DFT results

| formula | symmetry | system | functional | remark | result | experiment |
|---|---|---|---|---|---|---|
| CuInO3SeSr2 | No. 129 | - | MACE-MPA-0 (machine-learned potential) | - | lowest zone-centre optic mode frequency (negative when imaginary) -80.00 cm⁻¹ | - |
| Sc4As3Se | Cmmm | - | DFT (r2SCAN) | - | a 7.745 Å; unit cell dimension b 10.93 Å; lattice constant c 3.866 Å; density ρ 4.906 g/cm3; mean nearest-neighbour (NN) spacing 2.714 Å | - |
| BBa3O3P (10-10) | No. 194 | terminated by 2 O over Ba2B, from the bulk band edges | hybrid DFT (HSE06) | - | conduction band minimum below the vacuum level 0.3 eV | - |
| Br3SnTl | No. 148 | on the lattice of TlSnCl3 | r²SCAN+rVV10 | - | lowest zone-centre optic mode frequency (negative when imaginary) 32.93 cm⁻¹ | - |
| FeO6PtSr2 | No. 14 | at 600 K | r²SCAN+U | - | frequency ω at which the normalized cumulative κ_L reaches 50% 60 cm⁻¹; frequency ω at which the normalized cumulative κ_L reaches 90% 216 cm⁻¹ | - |
| amorphous 68.2ZnO–13.6In2O3–18.2WO3 (mol%) | - | - | r²SCAN+rVV10 | a learned potential made the glass | harmonic heat capacity at 100 K 0.190 J/(g K); harmonic heat capacity at 150 K 0.268 J/(g K); harmonic heat capacity at 200 K 0.326 J/(g K); harmonic heat capacity at 250 K 0.369 J/(g K); harmonic heat capacity at 300 K 0.400 J/(g K); harmonic heat capacity at 400 K 0.439 J/(g K) | - |
| In4S4SeTe | No. 44 | +4.5% shear strain between [010] and [001] | DFT (LDA) | - | E_strained − E_unstrained 2.562 meV/atom; shear component of the stress tensor 0.624 GPa | - |
| CaCrNiAs2 | I-4m2 | (001) surface, ending in half a plane of Ca over As | DFT (r2SCAN) | - | work function φ 2.1 eV | - |
| Al2O7Sb2Sr | No. 155 | - | hybrid DFT (HSE06) | - | ε_inf 3.19; RI 1.79; linear birefringence 0.130; sub-bandgap reflectance 0.080; α_el 19.5 Å³ per formula unit | - |
| Ba4OBr6 | P63mc | - | r²SCAN and r²SCAN+rVV10 | signs depend on the cell's orientation | clamped-ion electro-optic coefficient r13 -0.10 pm/V; clamped-ion electro-optic coefficient r51 -0.10 pm/V; clamped-ion electro-optic coefficient r33 0.06 pm/V | - |
| CrSn2 | P6222 | - | hybrid DFT (HSE06) | not the ground state | average volume per atom 23 Å³ per atom | CrSn2 (Fddd): volume 19.60 Å³/atom (diffraction) |
| C16H12CdN10O6 | No. 2 | - | hybrid DFT (HSE06) | - | calculated band gap 3.1 eV | - |
| BaH2O4Sn2 (1 0 0) | No. 11 | terminated by O over H, from the bulk band edges | hybrid DFT (HSE06) | - | conduction band minimum below the vacuum level 3.0 eV | - |
| O6PdSb2 | No. 150 | - | DFT (r2SCAN) | - | DOS at the Fermi level (SOC included) 0.15 per eV per atom | - |
| MnN5Y4 | No. 12 | - | r²SCAN+U | - | density ρ 5.88 g/cm3; ΔE vs. competing phases 13 meV/atom | - |
| Cd7S2Se3Te2 | No. 160 | - | PET-MAD-S 1.6+D3(BJ) (machine-learned potential) | - | formation energy -0.7 eV/atom | - |
| FePtSb4 | No. 10 | - | DFT (r2SCAN) | - | electric field gradient V_zz at Fe -10.1 ×10²¹ V/m²; Fe quadrupolar asymmetry parameter η_Q 0.57 | - |
| Ba2Bi2In2Sb | No. 12 | - | r²SCAN+rVV10 | - | resistivity–mean free path product along the worst axis 306 ×10⁻¹⁶ Ω m² | - |
| Sc5SiTe5 | No. 12 | - | Meep, on r²SCAN+rVV10 | - | extinction ratio of the wire grid at 365 nm 23.4 dB; optical transmission through the wire-grid polarizer (WGP) at 365 nm 66 % | - |
| Mg2O8V3 | No. 12 | - | r²SCAN+U | - | electron DOS effective mass 4.0 m_e; effective density of states in the conduction band at 300 K 2e+20 cm^-3; splitting between the lowest CB and the next like-spin CB 0.38 eV; hole effective mass m_h* 5.6 m_e; hole DOS effective mass 5.7 m_e; valence-band effective DOS at 300 K 3.4e+20 cm^-3 | - |
| Ca3LaO6Rh | No. 167 | - | DFT (r2SCAN) | - | rms atomic displacement of calcium per Cartesian direction at 298 K 0.091 Å; rms atomic displacement of lanthanum per Cartesian direction at 298 K 0.085 Å; rms atomic displacement of rhodium per Cartesian direction at 298 K 0.063 Å; rms atomic displacement of oxygen per Cartesian direction at 298 K 0.095 Å | - |
| Cr2Te4V (1 0 0) | No. 12 | terminated by half a plane of V over Te | DFT (r2SCAN) | - | V surface-atom displacement along the outward normal, referenced to the slab center -0.33 Å | - |
| Fm-3m BaF2(110) on F-43m InP(110) | - | - | r²SCAN+rVV10 with HSE06 band edges | - | valence band lineup (BaF2 measured from InP) -5.31 eV; conduction band lineup (BaF2 measured from InP) 2.14 eV | - |
| AgGaScZn | No. 216 | - | DFT (r2SCAN) | - | reflectivity (450 nm) 43 %; reflectivity (550 nm) 53 %; reflectivity (633 nm) 56 %; reflectivity (650 nm) 57 % | - |